r2SCAN run on YHfTaB6 [P-6m2] finished: atomic volume = 10 Å3/atom
r2SCAN run on Mg4AgGa3 [Pmma] finished: atomic volume = 18 Å3/atom
PBEsol run on MgCd2Y3PtCu2 [Amm2] finished: atomic volume = 21 Å3/atom
r2SCAN run on Pd8Al2Se [C2/m] finished: atomic volume = 15 Å3/atom
r2SCAN run on BaCa2(CO3)2F2 [Cmcm] finished: atomic volume = 13 Å3/atom [measured: volume = 13.27 Å³/atom (diffraction)]
r2SCAN run on ZnWN2 [P63mc] finished: atomic volume = 11 Å3/atom
r2SCAN run on AgZnAlO3 [P1] finished: atomic volume = 11 Å3/atom
r2SCAN run on ScNi15Ge4 [P4/mmm] finished: atomic volume = 11 Å3/atom
r2SCAN run on PmDyO2Se [P21/m] finished: atomic volume = 19 Å3/atom
PET-OMat-S (machine-learned potential) run on Ti4Pt3Cu [Pmmm] finished: atomic volume = 15 Å3/atom
r2SCAN run on NaGd(SO4)2·H2O [P3221] finished: atomic volume = 12 Å3/atom [measured: volume = 11.64 Å³/atom (296 K, diffraction)]
PBEsol run on Ni3Sb4 [C2/m] finished: atomic volume = 18 Å3/atom
r2SCAN run on Zr3Nb2Ir3 [P63/mcm] finished: atomic volume = 18 Å3/atom
r2SCAN run on Hf2ZnAl [Amm2] finished: atomic volume = 18 Å3/atom
MACE-MPA-0 (machine-learned potential) run on Ga2AlAs3 [Cmc21], Cmc21 order with 56% unlike pairs finished: atomic volume = 24 Å3/atom
MS-B86bl run on Cr2N [P42/mnm] finished: atomic volume = 10 Å3/atom [measured: Cr2N (P-31m): volume = 9.97 Å³/atom (diffraction)]
r²SCAN+rVV10 run on CsCdAuS2 [Cmme] finished: atomic volume = 28 Å3/atom [measured: volume = 27.93 Å³/atom (diffraction)]
r2SCAN run on Ga7P3As2Sb2 [R3m] finished: atomic volume = 23 Å3/atom
r²SCAN+rVV10 run on AuTeSe [P2/c] finished: atomic volume = 25 Å3/atom
r²SCAN+U+rVV10 run on HgMn4Br8 [R-3m] finished: atomic volume = 35 Å3/atom
PBEsol run on MgZn3Se2Te2 [Cm] finished: atomic volume = 26 Å3/atom
r2SCAN run on Sc2Pd2Si [C2/c] finished: atomic volume = 17 Å3/atom
EAM (force field) run on Au3Ag7 [C2/m] finished: atomic volume = 17 Å3/atom
r²SCAN+U run on K3Cr(AsO4)2 [P-3m1] finished: atomic volume = 14 Å3/atom
AM05 run on zinc-blende SiGe [F-43m], under biaxial strain of -1% in the (110) plane finished: atomic volume = 21 Å3/atom
HSE06 run on SrLu2S2H4 [I4/mmm], uniaxially strained by -0.5% along [100] finished: atomic volume = 15 Å3/atom
PBEsol run on RbSrSbCl6 [P312] finished: atomic volume = 35 Å3/atom
r²SCAN+rVV10 run on Sc3MgPtP5 [R3m] finished: atomic volume = 18 Å3/atom
r²SCAN+rVV10 run on LiTiCoGe [F-43m] finished: atomic volume = 12 Å3/atom
vdW-DF2 run on orthorhombic GeS2 [Fdd2] finished: atomic volume = 28 Å3/atom [measured: volume = 24.82 Å³/atom (diffraction)]
PBEsol+D3 run on Te2I [C2/m] finished: atomic volume = 36 Å3/atom [measured: Te2I (Pnma): volume = 35.98 Å³/atom (diffraction)]
r2SCAN run on VRh2Ir [Cmcm] finished: atomic volume = 14 Å3/atom